| Crystal | Symmetry | System | Theory | Remark | Result | measured |
|---|---|---|---|---|---|---|
| Sr2MgZn4Sn3 | P-4m2 | 119Sn Mössbauer spectrum | r²SCAN | - | site-averaged isomer shift δ_IS (CaSnO3 or SnO2 reference) 1.80 mm/s | - |
| monoclinic Ca2Sb2S5 | #14 | Te replacing Sb, crystallographic site 4e, x/a = 0.38, y/b = 0.66, z/c = 0.95 | r2SCAN+rVV10 with HSE06 band edges | further charges may be stable | no-phonon line energy for hole trapping by the defect in charge state -1 1.12 eV; E_rel (h⁺ capture at q = -1) 0.64 eV; ⟨ħω⟩ (h⁺ capture, initial q = -1) 16 meV; lower bound on the HR factor for hole capture at charge -1 39.2; classical activation energy for non-radiative capture of a hole by the defect with charge -1 0.09 eV; photoluminescence peak energy for radiative recombination of a valence-band hole with the defect in charge state -1 0.48 eV | - |
| Cr5Al8 | R3m | - | PET-OMat-S (machine-learned potential) | - | formation energy from the elements -0.03 eV/atom | formation enthalpy = -197 kJ/mol, or -0.157 eV/atom (γ2) |
| orthorhombic Pt3Sb | #65 | - | r²SCAN | - | bare Drude plasma energy 4.15 eV; smallest eigenvalue of the unscreened plasma frequency tensor 4.00 eV; lowest plasmon frequency 15.10 eV; absorptance averaged over the solar spectrum in the opaque limit 42 %; daylight transmittance of a 10 nm film 12 %; width of the hyperbolic region 0.00 eV | - |
| monoclinic Sr2GaGeN | #11 | Si replacing Ga | HSE06 | - | (0/+) charge transition level above the VBM 0.47 eV; (0/+) charge transition level below the CBM 0.02 eV | - |
| La2Ti2O7 | Cmc21 | - | r²SCAN | signs depend on the cell's orientation | piezoelectric tensor component e15 -1.52 C m⁻²; piezoelectric tensor component e24 0.61 C m⁻²; piezoelectric tensor component e31 -0.25 C m⁻²; piezoelectric tensor component e32 -0.99 C m⁻²; piezoelectric tensor component e33 -5.26 C m⁻² | - |
| ordered inverse spinel zinc orthostannate | #91 | - | r²SCAN | - | dE_g/dT at room temperature -0.69 meV/K; energy gap shift due to zero-point motion -411 meV; band gap renormalization at room temperature -520 meV; change in band gap from 0 to 300 K -109 meV; mean optical dielectric constant 4.10 | Zn2SnO4 (Fd-3m): electronic permittivity = 4.06 (film, optical reflectance) |
| CdZnS2 | Pmc21 | F on S's site, site 2b at 0.5 0.35 0.85, in the growth that favours it most | r2SCAN with HSE06 band edges | - | charge-state +1 formation energy (E_F at the VB maximum) -0.73 eV; charge-state -1 formation energy (E_F at the VB maximum) 3.32 eV | - |
| monoclinic CuTiTeO6 | #15 | - | r²SCAN | - | calculated dE_g^dir/d ln V 6.25 eV; d ln M/d ln V 0.03; incompressibility K 76.4 GPa | - |
| high-pressure vanadyl pyrophosphate | - | temp. 300 K | r2SCAN+U | - | κ_ph ∥ a 7.3 W m-1 K-1; κ_ph ∥ b 8.0 W m-1 K-1; lattice thermal conductivity along [001] 6.0 W m-1 K-1 | - |
| Zn2InGa9 | P6/mmm | - | r²SCAN | - | magnitude of the In quadrupole coupling constant 45.0 MHz; max. NQR freq. (In) 7.50 MHz | - |
| monoclinic Li2PbThTe4 | #10 | - | r2SCAN+rVV10 | - | lead electric field gradient (V_zz) 6.25 ×10²¹ V/m²; η_Q(Pb) 0.11; thorium electric field gradient (V_zz) -10.9 ×10²¹ V/m²; η_Q(Th) 0.40; magnitude of the Th quadrupole coupling constant 819 MHz; max. NQR freq. (Th) 239 MHz | - |
| NaSr3BiO6 | R-3c | electrons | HSE06 + spin-orbit coupling | - | Seebeck coefficient S at room temperature and doping concentration 1e+18 cm⁻³ -396 μV/K; Seebeck coefficient S at room temperature and doping concentration 1e+19 cm⁻³ -206 μV/K; Seebeck coefficient S at room temperature and doping concentration 1e+20 cm⁻³ -66 μV/K | - |
| monoclinic lithium zinc germanate | #7 | temp. 600 K | r²SCAN | - | lattice thermal conductivity 5.9 W m-1 K-1; lattice thermal conductivity κ_l in the absence of isotopic disorder 6.0 W m-1 K-1; lattice thermal conductivity κ_L for 100 nm grains 4.1 W m-1 K-1; thermal diffusivity due to phonons 1.7 mm²/s; constant-volume heat capacity 3.51 MJ/(m³ K); anharmonic phonon line width in % of frequency (heat-capacity-weighted average) 3.0 | - |
| TaNbSe | P4/nmm | - | r2SCAN+rVV10 | - | ε_2^inter(0.5 eV) 62; ε_2^inter(0.75 eV) 35; ε_2^inter(1 eV) 35; ε_2^inter(1.25 eV) 47; ε_2^inter(1.5 eV) 28; ε_2^inter(2 eV) 16 | - |
| (0001) hexagonal YbAuIn surface | #189 | outermost layer Yb3Au, subsurface Au2In3 and, on the other side, outermost layer Au2In3, subsurface Yb3Au | r²SCAN | - | average surface energy of the two slab faces 1.06 J/m^2; average isotropic surface stress (positive = tensile) 0.7 N/m | - |
| tetragonal Ti4CrFe3 | #123 | - | r²SCAN | - | net spin moment 0.00 μB/atom | - |
| tetragonal ZrPd5In4 | #123 | - | r²SCAN | - | optical dielectric constant (real part, 633 nm) -6.7; imaginary part of the dielectric function at 633 nm 11 | - |
| monoclinic Sr2GaSnAs | #11 | - | r2SCAN+rVV10 | - | 4s orbital population per Ga atom (occupied states) 1.2; centre of gravity of the occupied Ga 4s states with respect to the Fermi energy -6.96 eV; 4p orbital population per Ga atom (occupied states) 2.3; 5s orbital population per Sn atom (occupied states) 1.5; centre of gravity of the occupied Sn 5s states with respect to the Fermi energy -7.10 eV; 5p orbital population per Sn atom (occupied states) 3.5 | - |
| BaReO4Cl | Pmn21 | - | r2SCAN shifted to the HSE06 gap | - | a-axis refractive index at 589 nm 1.95; n_b(589 nm) 1.96; refractive index along the c axis at 589 nm 1.94 | - |
| tetragonal BaTiO3(110)/SnO2(110), fit 2 | - | - | r2SCAN+rVV10 with HSE06 band edges | - | hole barrier from BaTiO3 into SnO2 0.476 eV; electron barrier from SnO2 into BaTiO3 0.908 eV | - |
| monoclinic La3ONS2 | #12 | vacant O site | DD-RSH-CAM | further charges may be stable | (+/2+) charge transition level above the VBM 2.27 eV; (+/2+) charge transition level below the CBM 1.15 eV | - |
| rhombohedral Na4CdU3N8 | #166 | C replacing N, 6c site (0, 0, 0.23), in equilibrium with the host's decomposition products | r2SCAN with HSE06 band edges | further charges may be stable | defect formation energy E^f for a mid-gap Fermi level 5.32 eV | - |
| RbDyS2 | R-3m | interstitial Dy | r2SCAN+rVV10 with HSE06 band edges | - | no-phonon line energy for hole trapping by the defect in charge state +2 2.26 eV; E_rel (h⁺ capture at q = +2) 0.27 eV; photoluminescence peak energy for radiative recombination of a valence-band hole with the defect in charge state +2 1.99 eV; PL FWHM (300 K, hole capture, initial charge +2) 0.28 eV | - |